First-principles data

When zinc-blende GaSb [F-43m] (-1.2% biaxial strain in the (001) plane) is calculated with PBEsol, the cell volume per atom is 28.1 Å3/atom.
We ran r2SCAN+rVV10 on K3Ag2Cl5 [Imm2] and found that its cell volume per atom is 26.1 Å3/atom.
We ran r2SCAN on cubic LiAlC [#216] and found that its net magnetization is 0.00 Bohr magnetons per atom.
We ran GLLB-SC on Mo4S3Se5 [P3m1] (P3m1 order with 10% unlike pairs) and found that its computed smallest valence-to-conduction band gap at the same k-point is 1.184 eV.
We ran a relaxation time of 10 fs in r2SCAN on tetragonal Li3CuTiSe4 [#111] (temperature: 600, doping: 21) and found that its maximum n-type power factor at 600 K (τ = 10 fs) is 19.2 μW/(cm K²) and its (S²σ)_max for hole doping (CRTA, τ = 10 fs, T = 600 K) is 25.3 μW/(cm K²).
When orthorhombic CsLiTlAsO4 [#36] is calculated with r2SCAN+rVV10, the net magnetization is 0.00 Bohr magnetons per atom.
We ran r2SCAN on a rhombohedral CaLa2TiO6(11-20) slab [#148] (remark: perhaps lowered by a distortion) and found that its surface energy σ is 0.88 J/m^2.
We ran r2SCAN+rVV10 on tetragonal Ti6Os2Be [#139] and found that its E_form is -0.35 eV atom⁻¹.
When NaGeNbO5 (P21/c) is measured, the volume is 12.87 Å³/atom (diffraction). When monoclinic NaGeNbO5 [#14] is calculated with r2SCAN+rVV10, the cell volume per atom is 12.7 Å3/atom.
When monoclinic NbCl4 [#12] is calculated with r2SCAN+rVV10, the wavenumber of the softest optical phonon is 51 1/cm and the highest optical phonon frequency for q → 0 including the nonanalytic term is 444 1/cm.
When hexagonal HfTaNb2N4 [#187] is calculated with PET-MAD-S 1.6 (machine-learned potential), the cell volume per atom is 10.8 Å3/atom.
When orthorhombic Hg4TaCl6 [#40] is calculated with r2SCAN+rVV10, the cell volume per atom is 26.3 Å3/atom.